First-principles data

Compound	Symmetry	System	measured	Theory	Result
hexagonal-diamond germanium	P63/mmc	relaxed from the hexagonal diamond structure	Ge (P63/mmc): a = 3.986, c = 6.577 Å (nanostructure, synchrotron X-ray diffraction); Ge (α, Fd-3m): density = 5.32 g/cm³	GGA-PBEsol	cell length a 3.996 Å; lattice constant c 6.587 Å; D_calc 5.297 g/cc; ⟨d_NN⟩ 2.451 Å; shortest interatomic distance involving Ge 2.451 Å
ordered CoGe0.25Si0.75	R3	-	-	GGA-PBEsol	cell length a 6.256 Å; lattice constant c 7.713 Å; D_calc 7.483 g/cc; ⟨d_NN⟩ 2.313 Å
4H-silver	P63/mmc	(0001) biaxial strain, ε = -3%	unstrained Ag (P63/mmc): a = 2.886, c = 10 Å (diffraction); unstrained Ag (phase not stated): density = 10.5 g/cm³ (293 K, cubic)	GGA-PBEsol	cell length a 2.768 Å; lattice constant c 9.662 Å; D_calc 11.18 g/cc; ⟨d_NN⟩ 2.768 Å; distance from silver to the closest atom in its first coordination shell 2.768 Å; longest Ag–neighbour distance in the first coordination sphere 2.896 Å
zinc-blende CdTe	F-43m	at 2 GPa	CdTe (cubic, F-43m) at ambient pressure: density = 5.86 g/cm³; CdTe (diamond-like, F-43m) at ambient pressure: a = 6.46 Å	GGA-PBEsol	cell length a 6.378 Å; D_calc 6.144 g/cc; ⟨d_NN⟩ 2.762 Å; distance from cadmium to the closest atom in its first coordination shell 2.762 Å; longest Cd–neighbour distance in the first coordination sphere 2.762 Å; relative volume change -4.180 %